compound, symmetry, system, theory, remark, result, lab value
monoclinic Na2AgPdO4, No. 10, -, r2SCAN, -, nearest neighbours (Pd–O) 2.02 Å; nearest neighbours (Ag–O) 2.14 Å; nearest neighbours (Na–O) 2.33 Å, -
orthorhombic MoO3, No. 63, -, r2SCAN+rVV10, -, volume 12.3 Å³ per atom, MoO3 (Pnma): volume = 12.68 Å³/atom (diffraction)
MgHPO3·6H2O, R3, -, HSE06, -, calculated least direct gap 7.64 eV; calculated band gap with spin-orbit coupling 7.55 eV, -
orthorhombic Pd2AuF11, No. 72, -, r2SCAN+rVV10, -, "electrons per atom (filled shells, Pd 4d) 7.5; band centre from the valence band top (filled shells, Pd 4d) -3.52 eV; electrons per atom (filled shells, Au 5d) 8.7; band centre from the valence band top (filled shells, Au 5d) -3.58 eV; electrons per atom (filled shells, F 2p) 5.5; band centre from the valence band top (filled shells, F 2p) -3.07 eV", -
monoclinic C5H8AgBrN2, No. 12, -, r2SCAN+rVV10 shifted to the HSE06 gap, -, refractive index at 589 nm (along b) 1.81; refractive index at 589 nm (along a) 1.88; refractive index at 589 nm (perpendicular to the ab plane) 1.92, -
rhombohedral SrNbO2, No. 166, -, PBEsol, -, bulk modulus 171 GPa, -
tetragonal U2Co3IrP4, No. 115, -, HSE06, -, calculated band gap 0.00 eV, -
MnFe3Al, P21/c, -, r2SCAN, -, bulk modulus 123 GPa, -
2H-CuGaO2, P63/mmc, -, r2SCAN, -, mean electron effective mass 0.50 electron masses, -
tetragonal La2Pd3CuP4, No. 115, -, r2SCAN, -, quadrupole coupling size (Cu) 4.11 MHz; highest NQR line (Cu) 2.06 MHz, -
monoclinic Rh2Te2IBr, No. 8, temp. 600 K, r2SCAN+rVV10, -, median speed (heat carriers along the best direction) 1.6 km/s; median lifetime (heat carriers along the best direction) 8.1 ps, -
orthorhombic YCuO3, No. 62, -, r2SCAN, -, formation energy -2.27 eV per atom, -
monoclinic Cu3AlGa2S6, No. 12, -, PET-OMAD-S (machine-learned potential), -, shear modulus (Hill average) 20.94 GPa; Young's modulus (Hill average) 57.49 GPa; highest zone-centre vibration of the computed cell 446.4 cm⁻¹; energy of mixing from CuGaS2 and CuAlS2 in the R-3m structure 0.880 meV/atom; Poisson's ratio (Hill average) 0.373; longitudinal speed of sound in a polycrystal 5.040 km/s, -
orthorhombic HfO2, No. 29, tantalum–silicon complex (Ta_Hf–Si_Hf), HSE06, the host may rearrange around Si_Hf–Ta_Hf(+3), binding energy (positive if they attract) (Fermi level at the host's own trapped hole's level) 0.25 eV, -
orthorhombic Rb2SiAs2, No. 72, p-type conduction, HSE06 with spin–orbit coupling, -, highest power factor over relaxation time (300 K) 5.9 ×10¹⁰ W/(m K² s); highest power factor over relaxation time (600 K) 16 ×10¹⁰ W/(m K² s); highest power factor over relaxation time (900 K) 23 ×10¹⁰ W/(m K² s), -
tetragonal ZrPt5Ga, No. 123, -, r2SCAN, -, plasma frequency 4.31 eV; rms Fermi velocity 6.69 ×10⁵ m/s; resistivity times mean free path 19.4 ×10⁻¹⁶ Ω m²; lowest plasma frequency 3.21 eV; highest plasma frequency 4.77 eV; resistivity times mean free path along best axis 15.8 ×10⁻¹⁶ Ω m², -
LaTa3O9, C2/m, interstitial Ta, r2SCAN with HSE06 band edges, further charges may be stable, unpaired electrons (charge +5) 0.00; unpaired electrons (charge +4) 1, -
monoclinic Co4NiIr5, No. 10, -, r2SCAN, -, density 16.30 g/cm³; cohesive energy 5.87 eV/atom; states at Fermi level 0.791 per eV per atom, -
tetragonal Rb3CdH5, No. 140, -, r2SCAN, -, electron density of states mass 1.6 m_e; effective density of conduction states at 300 K 5.3e+19 per cm³; distance to the next conduction band 0.00 eV; hole mass 1.4 m_e; hole density of states mass 1.3 m_e; effective density of valence states at 300 K 3.9e+19 per cm³, -
monoclinic Bi3ScO6, No. 14, -, r2SCAN with spin–orbit coupling, -, r2SCAN gap with the coupling 2.33 eV, -
cubic Cr3Ni, No. 223, -, r2SCAN, -, density of states within about 0.2 eV of the Fermi level 1.396 states/eV per atom, -
amorphous La2O3, -, interstitial Cu, HSE06, this method missed its lab check; a learned potential made the glass; often inside a band, standard deviation over sites of the vertical level above valence band (charge +1 to +2) 0.52 eV, -
triclinic C14H4S12, No. 2, -, r2SCAN+rVV10, -, shear modulus 8.6 GPa; Young's modulus 21.6 GPa; Poisson ratio 0.26; density 2.05 g/cm³; hydrostatic bulk modulus 13.8 GPa; universal anisotropy index 2.3, -
monoclinic Ta3SBr7, No. 8, "substitutional chlorine impurity at the bromine site (Cl_Br), Wyckoff position 4b at (0.18, 0.25, 0.27), most favourable chemical potential limit for the defect", r2SCAN+rVV10 with HSE06 band edges, -, formation energy with Fermi level in mid gap 0.01 eV, -